When Ba2BiIrO6 (cubic rock-salt-ordered double perovskite, Fm-3m, Z = 4, 500 K) is measured, the volume of the unit cell is 618 Å³, or 15.45 Å³ per atom. Researchers measured BaF2 (fluorite type, Fm-3m, Z = 4) and found that its volume of the unit cell is 236.8 Å³, or 19.74 Å³ per atom. Researchers measured Mg2Ca (C14, P63/mmc, 12 atoms per cell) and found that its volume of the unit cell is 339.6 Å³, or 28.30 Å³ per atom. Researchers measured Ba2LuTaO6 (Fm-3m, Z = 4, diffraction) and found that its volume of the unit cell is 587.6 Å³, or 14.69 Å³ per atom. When La2Rh5B4 (Fmmm, 44 atoms per cell) is measured, the volume of the unit cell is 623.3 Å³, or 14.17 Å³ per atom. Researchers measured RuNb (β austenite, B2, Pm-3m, Z = 1, high-temperature phase) and found that its volume of the unit cell is 32.31 Å³, or 16.15 Å³ per atom. When Rb2HgO2 (I4/mmm, Z = 2, diffraction) is measured, the volume of the unit cell is 242 Å³, or 24.20 Å³ per atom. When CoSe (NiAs type, P63/mmc, 4 atoms per cell, 298 K) is measured, the volume of the unit cell is 59.99 Å³, or 15.00 Å³ per atom.